Calculated properties

Pa2UO7 (R-3m) | r2SCAN meta-GGA | E_hull 7 meV atom⁻¹ | energy of cohesion 7.60 eV atom⁻¹ | density 9.92 g/cc
Cu2ZnGa (Pmmn) | r2SCAN meta-GGA | NN Cu–Ga separation 2.57 Å | NN Cu–Zn separation 2.58 Å
As0.25Bi1.75S3 (Pnma), random solid solution | r²SCAN+rVV10 | ΔH_mix 1.0 meV atom⁻¹ | regular-solution interaction parameter 0.023 eV per shared site | density 6.41 g/cc | excess volume over the linear Vegard interpolation between end members 0.8 %
ZnP (Pbca) | r²SCAN+SOC (remark: The undoped crystal's own electrons and holes change the coefficient by 10 μV/K or more up to 10¹⁸ per cm³ at 900 K, and the second set's often at heavier doping and lower temperature too. Those values hang on the gap, and on giving electrons and holes the same relaxation time. r2SCAN usually makes a gap too narrow. HSE06 gives these bands a gap of 1.41 eV) | intrinsic thermopower at 600 K with a scattering rate proportional to the density of states 310 μV K⁻¹ | intrinsic thermopower at 900 K with a scattering rate proportional to the density of states 256 μV K⁻¹
titanite-type CaAlTaO5 | DFT (PBEsol) | one-third of the trace of the high-frequency dielectric tensor 3.979 | static refractive index n(0) averaged over directions 1.995
silicon(IV) oxide (P2_1/c), B_{Si} center (site 3 of 4), 1 in 16 | DFT-LDA | total magnetic moment per cell 1 μ_B | largest on-site spin moment 0.289 μ_B
C6H4ClNO2 (P1), at 2 GPa | PET-OMat-S+D3(BJ) (machine-learned potential) | average volume per atom 9.8 Å3/atom [measured: C6H4ClNO2 (P1) at ambient pressure: volume = 11.08 Å³/atom (90 K, diffraction)]
PbYAgS3 (C2/m) | r2SCAN meta-GGA | bandgap (r2SCAN, SOC not included) 1.43 eV